[r²SCAN] RbCo2As2 in I4/mmm: atomic volume = 20.2 Å^3/atom
[r2SCAN+rVV10] B2OS2 in Cmcm, orthorhombic: atomic volume = 18.0 Å^3/atom
[MACE-MPA-0 (machine-learned potential)] Al2ScN3 in P3m1, trigonal, +3% uniaxial strain along [0001]: atomic volume = 12.2 Å^3/atom
[r²SCAN] ZnPtSb in F-43m, cubic: atomic volume = 19.8 Å^3/atom
[GGA-PBEsol] LiBa3 in Fm-3m, cubic: atomic volume = 48.2 Å^3/atom
[r2SCAN+rVV10] beta-Sn-type indium monoantimonide: atomic volume = 27.1 Å^3/atom [experiment: InSb (F-43m): volume = 33.98 Å³/atom (diffraction)]
[GGA-PBE] BiAgCs4 in I41/amd, tetragonal: atomic volume = 65.5 Å^3/atom
[rev-vdW-DF2] Zn4NaP3 in R-3m, rhombohedral: atomic volume = 18.6 Å^3/atom
[r2SCAN+U] ε-iron(III) oxyhydroxide in Pmn21, orthorhombic: atomic volume = 8.3 Å^3/atom [experiment: volume = 8.19 Å³/atom (diffraction)]
[r²SCAN] Os2ReWB2 in P3m1, trigonal: atomic volume = 12.0 Å^3/atom
[r²SCAN] Ti4Mg2C3O3 in P-3m1, trigonal: atomic volume = 9.9 Å^3/atom
[PET-OMAD-S (machine-learned potential)] tetragonal zinc(II) fluoride: atomic volume = 11.6 Å^3/atom [experiment: volume = 11.55 Å³/atom (diffraction)]